First-principles data

| crystal | symmetry | case | experiment | method | remark | result |
|---|---|---|---|---|---|---|
| Cs$_{2}$LaAgI$_{6}$ | - | (10-10) film, about 7 Å thick | - | HSE06 | - | calculated smallest direct gap 3.629 eV |
| elemental sulfur | C2/c | +1.5% biaxial strain in the (100) plane | - | MS0 | - | calculated smallest direct gap 2.983 eV |
| GaAl$_{4}$BP$_{6}$ | Cm | +3% uniaxial strain along [010], other dimensions held | - | evGW0@r2SCAN | - | calculated smallest direct gap 2.011 eV |
| HgInTeI | P3m1 | +0.8% biaxial strain in the (0001) plane | - | HSE06+D3 | - | calculated smallest direct gap 1.260 eV; hole mass (harmonic mean over directions) 0.336 m_e; energy relative to the unstrained cell 0.751 meV/atom; mean in-plane stress, positive in tension 0.397 GPa |
| trisilver phosphate | P$\bar{4}$3n | +0.75% biaxial strain in the (001) plane | - | HSE06 | - | calculated smallest direct gap 1.912 eV; median energy of the optical transitions 10.58 eV; energy relative to the unstrained cell 0.327 meV/atom; mean in-plane stress, positive in tension 0.653 GPa |
| NbSI$_{2}$ | C2 | - | - | LDA | - | calculated smallest direct gap 0.382 eV |
| (11$\bar{2}$0)-oriented YAgSe$_{2}$ surface | P$\bar{3}$m1 | 16.1 Å film | - | r2SCAN | - | calculated smallest direct gap 1.839 eV |
| vysotskite (palladium monosulfide) | P4$_{2}$/m | - | band gap = 1.6 eV | PBEsol | doubtful: the gap is so narrow that the bands may be crossed or inverted | calculated smallest direct gap 0.167 eV |
| Na2SrPbBr6 | R3 | - | - | DSH | - | calculated smallest direct gap 6.141 eV |
| MgZn$_{2}$F$_{6}$ | P$\bar{3}$1m | - | - | LDA | - | calculated smallest direct gap 4.676 eV |
| tetragonal strontium hafnium oxide | I4/mcm | - | SrHfO3 (Pnma): band gap = 6.1 eV (film, spectroscopic ellipsometry) | WC | - | calculated smallest direct gap 4.076 eV |
| cinnabar-type mercury(II) selenide | - | - | HgSe (F-43m): band gap = 0.0 eV (zero-gap material) | LDA (VWN) | - | calculated smallest direct gap 0.790 eV |
| C$_{6}$H$_{10}$O$_{3}$ | P3$_{2}$ | - | - | DD-r2SCANH | - | calculated smallest direct gap 9.005 eV |
| Ba2SrCaO4 | P2/m | +5.4% shear strain between [100] and [010] | - | r2SCAN | - | calculated smallest direct gap 2.719 eV |
| LiAg$_{2}$In$_{3}$O$_{6}$ | C2/m | - | - | optB88-vdW | - | calculated smallest direct gap 0.910 eV |
| (11$\bar{2}$0)-oriented AlBNP surface | P3m1 | 6.3 Å film | - | WC | - | calculated smallest direct gap 1.859 eV |
| MgPd$_{4}$O$_{8}$ | R$\bar{3}$m | +1.2% shear strain between [11-20] and [1-100] | - | HSE03+SOC | doubtful | calculated smallest direct gap 0.889 eV |
| MgCd$_{2}$Zn$_{3}$Te$_{6}$ | P3m1 | - | - | HSE12s | - | calculated smallest direct gap 1.910 eV |
| gallium monosulfide | R$\bar{3}$m | - | GaS (3-layer polytype, R-3m): band gap = 2.55 eV (film, room-temperature photoluminescence) | revPBE0 | - | calculated smallest direct gap 3.374 eV |
| ordered Cs$_{0.5}$K$_{2.5}$As | P3m1 | on the lattice of CsK5P2 | - | SCAN+rVV10 | - | calculated smallest direct gap 0.646 eV |
| ordered BaS$_{0.2}$Se$_{0.8}$ | Immm | - | - | HSE06 | - | calculated smallest direct gap 2.937 eV; hole mass (harmonic mean over directions) 0.516 m_e |
| TiP2O6F2 | P-3 | - | - | DD-RSH-CAM | - | calculated smallest direct gap 7.383 eV |
| ScAlBr$_{6}$ | Fm$\bar{3}$m | - | - | TASK | - | calculated smallest direct gap 2.558 eV |
| CuAlS2 | P-4m2 | at 9 GPa | CuAlS2 (chalcopyrite, I-42d) at ambient pressure: band gap = 3.5 eV (direct) | sX-LDA | - | calculated smallest direct gap 3.008 eV |